Computed values

formula, space group, case, theory, result, lab value
monoclinic MgZn2Ge3As6, C2, lattice parameters set to Zn2CdGe3As6 values, PBEsol, frequency of the lowest Γ-point optical mode (negative values denote imaginary frequencies) 63.50 cm⁻¹, -
(010) triclinic MgMnV(PO4)2F2 surface, P-1, "top layer 3 O, then P", r²SCAN, work function Φ 5.5 eV, -
tetragonal Y3Pd12Sn, P4/mmm, -, r²SCAN, orbital-resolved DOS at EF for Y 4d (eV⁻¹ per Y atom) 0.32; orbital-resolved DOS at EF for Pd 4d (eV⁻¹ per Pd atom) 0.15; orbital-resolved DOS at EF for Sn 5s (eV⁻¹ per Sn atom) 0.053; orbital-resolved DOS at EF for Sn 5p (eV⁻¹ per Sn atom) 0.22, -
orthorhombic BaRhGa2, Cmcm, -, r²SCAN, volume-normalized absorption cross section of a small nanosphere in water (400–700 nm) 27 μm²/μm³; volume-normalized absorption cross section of a small nanosphere in water (700–1350 nm) 5.9 μm²/μm³, -
cubic Ti3Ga2N, P4132, -, r²SCAN, 450 nm reflectance 47 %; 550 nm reflectance 51 %; 633 nm reflectance 46 %; 650 nm reflectance 46 %, -
beta-PbO, Pbcm, Au_Pb defect, "the study of a defect (r²SCAN+rVV10, against HSE06's band edges)", defect formation enthalpy at mid-gap EF under the growth conditions most favourable to the defect 1.95 eV, -
Zn2Ti3O8, P4332, -, HSE06, theoretical Eg^dir 4.42 eV; theoretical band-gap energy (incl. SOC) 4.42 eV, -
orthorhombic Hf2NbVGe2, Immm, -, r²SCAN, orbital-resolved DOS at EF for Hf 5d (eV⁻¹ per Hf atom) 0.44; orbital-resolved DOS at EF for Nb 4d (eV⁻¹ per Nb atom) 0.48; orbital-resolved DOS at EF for V 3d (eV⁻¹ per V atom) 0.92; orbital-resolved DOS at EF for Ge 4s (eV⁻¹ per Ge atom) 0.003; orbital-resolved DOS at EF for Ge 4p (eV⁻¹ per Ge atom) 0.077, -
Ru(0001) on SrF2(110) (fluorite structure), -, -, r²SCAN+rVV10 with HSE06 band edges, φBn 3.98 eV, -
BiZrSi2O8, I-4m2, -, r²SCAN, Zr NQCC (absolute value) 0.666 MHz; max. NQR freq. (Zr) 0.200 MHz, -
orthorhombic SrSnOSe, Pnma, -, r²SCAN+rVV10 and r²SCAN, Fröhlich polaron constant α of conduction electrons 1.34; stabilisation energy of the electron polaron 34 meV; polaron effective mass m*p (electron) 0.38 m_e; hole Fröhlich coupling constant 2.01; hole polaron stabilization energy 53 meV; polaron mass for holes 1.2 m_e, -
rhombohedral As2Te3, -, +0.8% isotropic strain within the (0001) plane, LDA, cell volume per atom 27 Å3/atom, unstrained As2Te3 (C2/m): volume 28.45 Å³/atom (diffraction)